compound & space group & system & method & remark & net moment [μB/atom] & experiment \\
\hline
GGG (gadolinium gallium garnet) & - & - & r²SCAN & - & 0.00 & - \\
NpLiCsBr6 & P-31c & - & r2SCAN+rVV10 & - & 0.00 & - \\
LaHf3N4 & P63/mmc & - & r²SCAN & - & 0.00 & - \\
SnBa2 & Fm-3m & - & r²SCAN & - & 0.00 & - \\
ordered In1.5Al0.5S3 & R3 & - & r²SCAN & - & 0.00 & - \\
Tl2TcBr6 & Fm-3m & - & r2SCAN+rVV10 & - & 0.00 & - \\
Bi2Mn2O3Se2 & I4/mmm & - & r²SCAN & - & 0.00 & - \\
β′-Mg9Si5 & - & - & r²SCAN & - & 0.00 & - \\
UPSe & P4/nmm & +0.8% uniaxial strain along [001] & rMS-RPBEl & - & 0.73 & unstrained UPSe (I4/mmm): saturation moment per atom = 0.3433 μB (5 K, spontaneous moment from easy-axis magnetisation) \\
CoYb3 & Pnma & - & r²SCAN & - & 0.00 & - \\
IrY3Ca & P21/m & - & r²SCAN & - & 0.12 & - \\
MgTe & F-43m & - & HSEsol & - & 0.00 & - \\
VCu3 & P63/mmc & - & revTPSS & - & 0.00 & - \\
PuScCl5 & C2/c & - & r2SCAN+rVV10 & - & 0.86 & - \\
Fe2BP3O12 & P63/m & - & B3LYP & in its own antiferromagnetic order & 0.00 & - \\
CoNi2Cs2S4 & Fmmm & - & HSE06 & - & 0.11 & - \\
Mn2NbHf & P4/mmm & - & LDA & - & 0.00 & - \\
PuMnCsI6 & P312 & - & r2SCAN+U+rVV10 & - & 0.00 & - \\
InRh2Np2(100) slab & P4/mbm & 11.2 Å film & PBEsol+D3(BJ)-ATM & - & 1.40 & - \\
PuAc2Rb3S6 & C2/m & - & r2SCAN+rVV10 & - & 0.00 & - \\
chi-Co3W & - & -1.2% biaxial strain in the (0001) plane & HSEsol & - & 0.62 & - \\
K3UTe4 & P2/c & - & r2SCAN+rVV10 & - & 0.00 & - \\
Mo2Fe3Si & P63/mmc & - & r²SCAN & - & 1.23 & - \\
VTi15Bi16O56 & P-1 & - & r²SCAN & the magnetic order is undecided & 0.01 & - \\
UAc2NaS6 & R3 & - & r2SCAN+rVV10 & - & 0.00 & - \\
CuNa2As & Cmcm & - & HSEsol & - & 0.00 & - \\
ordered Cd0.5Zn0.5Te0.5S0.5 & Pca21 & - & HSE06 & - & 0.00 & - \\
NiSeO2 & C2 & - & r2SCAN+U+rVV10 & - & 0.00 & - \\
Al3Ru2Fe & P4/mmm & - & r²SCAN & - & 0.00 & - \\
SbCrO3 & R3c & - & vdW-DF-cx & - & 0.00 & - \\
Na2AsTe2 & P212121 & - & r2SCAN+rVV10 & - & 0.00 & - \\
HfEuS3(001) slab & Pnma & 12.9 Å film & HSE06 & - & 1.40 & - \\